When hexagonal Ta$_5$Al$_3$B (P6$_3$/mcm) is calculated with DFT-r2SCAN, the elastic stiffness constant C$_{11}$ is 374 GPa, the elastic stiffness constant C$_{12}$ is 104 GPa, the elastic stiffness constant C$_{13}$ is 101 GPa, the elastic stiffness constant C$_{33}$ is 396 GPa and the elastic stiffness constant C$_{44}$ is 139 GPa.
We ran DFT-r2SCAN on monoclinic SnP$_4$ (P2$_1$/c) and found that its EFG V$_{zz}$ (Sn) is 9.10 ×10²¹ V/m² and its electric field gradient asymmetry η at the tin nucleus is 0.58.
When monoclinic CuNb$_{13}$O$_{33}$ (C2/m) is calculated with r2SCAN with spin–orbit coupling (remark: The undoped crystal's own electrons and holes change the coefficient by 10 μV/K or more up to 10¹⁹ per cm³ at 900 K, and the second set's often at heavier doping and lower temperature too. Those values, of which some even have their sign reversed, hang on the gap, and on giving electrons and holes the same relaxation time. r2SCAN usually makes a gap too narrow. HSE06 gives these bands a gap of 1.95 eV; The holes are so heavy that they may hop rather than move in bands, which the calculation assumes), the undoped Seebeck coefficient at 600 K in the density-of-states scattering model is -805 μV/K and the undoped Seebeck coefficient at 900 K in the density-of-states scattering model is -537 μV/K.
When orthorhombic Zr$_3$InN (Cmcm) is calculated with DFT-r2SCAN, the plasma frequency is 3.6 eV, the root-mean-square Fermi velocity is 0.44 ×10⁶ m/s, the D(E$_F$) including both spins is 0.46 per eV per atom, the dimensionless electron–phonon coupling (EPC) strength λ is 0.34, the electron-phonon coupling parameter for transport is 0.37 and the phonon energy at which the cumulative transport electron-phonon coupling reaches half its total is 19 meV.
We ran WC on hexagonal BaAg$_2$ (P6/mmm) and found that its average volume per atom is 28.5 A^3/atom. When BaAg2 (Imma) is measured, the volume is 28.16 Å³/atom (diffraction).
We ran DFT-r2SCAN on cubic Li$_3$MgPd$_4$Be$_{16}$ (P$\bar{4}$3m) and found that its average volume per atom is 9.8 A^3/atom.
We ran r2SCAN with spin–orbit coupling on electrons in the conduction band of rhombohedral InGaF$_6$ (R$\bar{3}$) and found that its Seebeck coefficient at 300 K and a carrier concentration of 1e+18 cm⁻³ is -408 μV/K, its Seebeck coefficient at 300 K and a carrier concentration of 1e+19 cm⁻³ is -216 μV/K and its Seebeck coefficient at 300 K and a carrier concentration of 1e+20 cm⁻³ is -70 μV/K.
We ran r2SCAN0 on rock-salt PbSe (Fm$\bar{3}$m) (remark: of the electrons alone, at long wavelengths) and found that its index of refraction (n) is 3.80 and its birefringence Δn is 0.000. In the lab, it shows a refractive index of 4.59 (at 3000 nm, 298 K, reflection coefficient).
When rhombohedral Hf$_2$In$_2$C (R$\bar{3}$m) is calculated with DFT-PBEsol, the electronic DOS in a window of about ±0.2 eV centered on the Fermi energy is 0.380 states/eV per atom.
We ran r2SCAN with spin–orbit coupling on hole carriers in monoclinic LaYCrN$_4$ (P2$_1$/m) and found that its Seebeck coefficient at 600 K and a carrier concentration of 1e+18 cm⁻³ is 689 μV/K, its Seebeck coefficient at 600 K and a carrier concentration of 1e+19 cm⁻³ is 491 μV/K, its Seebeck coefficient at 600 K and a carrier concentration of 1e+20 cm⁻³ is 294 μV/K and its Seebeck coefficient at 600 K and a carrier concentration of 1e+21 cm⁻³ is 108 μV/K.
When a film of La$_2$O$_3$(0001) (P$\bar{3}$m1) on TiO$_2$(101) (I4$_1$/amd) is calculated with r2SCAN+rVV10, the interfacial work of separation is 1.61 J/m2, the shortest nearest-neighbour distance across the interface is 1.84 Å and the dipole potential step across the interface is -1.42 eV.
We ran r2SCAN+U on BaMoF6 (P-1) and found that its mean onsite force constant of the barium atoms is 79 N/m, its mean onsite force constant of the molybdenum atoms is 598 N/m and its mean onsite force constant of the fluorine atoms is 125 N/m.
We ran r2SCAN+rVV10 on NaPb2BiSe4 (P2/m) and found that its mean Na Bader volume is 9.3 Å³, its mean Pb Bader volume is 25.3 Å³, its mean Bi Bader volume is 24.2 Å³ and its mean Se Bader volume is 33.6 Å³.
When monoclinic BaCuGaP$_2$ (C2/m) is calculated with DFT-r2SCAN, the magnitude of C$_Q$(Cu) is 12.6 MHz, the highest Cu NQR frequency is 6.33 MHz, the EFG V$_{zz}$ (Ga) is 2.83 ×10²¹ V/m², the electric field gradient asymmetry η at the gallium nucleus is 0.65, the magnitude of C$_Q$(Ga) is 11.7 MHz and the highest Ga NQR frequency is 6.25 MHz.
When tetragonal YTa$_2$Si$_2$C (P4/mmm) is calculated with PBEsol+SOC, the enthalpy of formation is -0.59 eV/atom.
We ran r2SCAN+SOC on the (010) surface of Rh2CuAl8 (C2/m) (20.4 Å film) and found that its surface energy per unit area is 1.13 J/m2.
We ran DFT-r2SCAN on trigonal Al$_3$NPAs (P3m1) (+1% biaxial strain in the (11-20) plane) and found that its lowest optical-branch frequency at the BZ center (negative for an imaginary mode) is 87.56 cm^-1.
We ran DFT-r2SCAN on monoclinic YScAl$_2$N$_4$ (C2/m) (+2.4% biaxial strain in the (010) plane, other dimensions held) and found that its lowest optical-branch frequency at the BZ center (negative for an imaginary mode) is 158.1 cm^-1, its ⟨ε$_∞$⟩ is 7.181 and its mean long-wavelength refractive index is 2.680.
We ran r2SCAN with HSE06 band edges on C on Ge's site in GeSi3 (P-4m2) (in the growth that favours it most) and found that its energy of defect formation with the Fermi level at the gap centre is 2.08 eV.
When monoclinic CaPu$_2$I$_6$ (C2/m) is calculated with r2SCAN+rVV10, the mean Bader effective charge Q$_B$ of Ca is 1.50 e, the mean Bader effective charge Q$_B$ of Pu is 1.42 e and the mean Bader effective charge Q$_B$ of I is -0.72 e.
We ran HSE06 with spin–orbit coupling on the interface of Al$_{0.5}$Ga$_{0.5}$P with In$_{0.1875}$Al$_{0.8125}$P grown on GaP(001) and found that its E$_c$(second layer) - E$_c$(first layer) is -0.239 eV, its E$_v$(first layer) - E$_v$(second layer) is 0.099 eV, its computed bandgap of the first layer is 2.213 eV and its computed bandgap of the second layer is 2.072 eV.
When MgZr3C2 (P63/mmc) is calculated with DFT-r2SCAN, the elastic stiffness constant C$_{11}$ is 263 GPa, the elastic stiffness constant C$_{12}$ is 87.9 GPa, the elastic stiffness constant C$_{13}$ is 41.5 GPa, the elastic stiffness constant C$_{33}$ is 188 GPa and the elastic stiffness constant C$_{44}$ is 14.4 GPa.
When WC-type RuB (spin-orbit: if heavy) is calculated with DFT-r2SCAN, the ω$_{ln}$ is 34.8 meV and the λ × mean-squared phonon energy from r2SCAN (SOC correction included, if any) is 446 meV².
We ran DFT-r2SCAN on cubic Sc$_4$PtIn$_{12}$ (Im$\bar{3}$m) and found that its B$_0$ is 72 GPa.
When TiVAl (P63/mmc) is calculated with DFT-r2SCAN, the plasma frequency ω$_p$ is 0.84 eV, the root-mean-square Fermi velocity is 1.05 ×10⁵ m/s, the ρλ is 85.2 ×10⁻¹⁶ Ω m², the ħω_p,min is 0.83 eV, the largest principal plasma frequency is 0.87 eV and the best-axis ρλ is 79.3 ×10⁻¹⁶ Ω m².
When tetragonal Ti$_5$Te$_4$ (I4/m) is calculated with DFT-r2SCAN, the shear modulus is 28 GPa and the Young's modulus is 69 GPa.
When CoPt3 (P-6m2) (double counting: fixed, bands: pbesol, kelvin: 600) is calculated with PBEsol+DMFT at 600 K with a fixed double counting, the DMFT magnetic-ion character of the band-edge states (lesser of the two edge values, 0 if there is no gap or a broad band defines it) is 0.00 % and the site-averaged persistent magnetic moment μ_Co in DMFT is 1.67 μB.
When α-ZrSi is calculated with DFT-r2SCAN, the plasma frequency is 2.8 eV, the root-mean-square Fermi velocity is 0.50 ×10⁶ m/s, the D(E$_F$) including both spins is 0.22 per eV per atom, the dimensionless electron–phonon coupling (EPC) strength λ is 0.15, the electron-phonon coupling parameter for transport is 0.15 and the phonon energy at which the cumulative transport electron-phonon coupling reaches half its total is 23 meV.
We ran DFT-HSE06 on trigonal Cm$_2$CBr$_2$ (P$\bar{3}$m1) and found that its computed minimum direct energy gap is 0.39 eV.
When cubic MnAl (Pm$\bar{3}$m) (spins up-up-down-down) is calculated with HISS (remark: doubtful: it includes the strain energy of another functional's geometry), the energy relative to the ferromagnetically initialized state is 187.8 meV per Mn atom.
When neutral V$_{\mathrm{Y}}$ in rhombohedral YZrCo$_6$ (R3m) is calculated with DFT-r2SCAN, the change in total supercell magnetisation on introducing a vacancy is 2.41 μB.
When CaZr4O9 (C2/m) is calculated with r2SCAN shifted to the HSE06 gap, the long-wavelength refractive index is 2.06, the ε$_{inf}$ is 4.23, the real part of the complex refractive index at 589 nm is 2.10, the Δn (long-wavelength limit) is 0.076, the birefringence value (Δn) at λ = 589 nm is 0.083 and the Abbe no. is 38.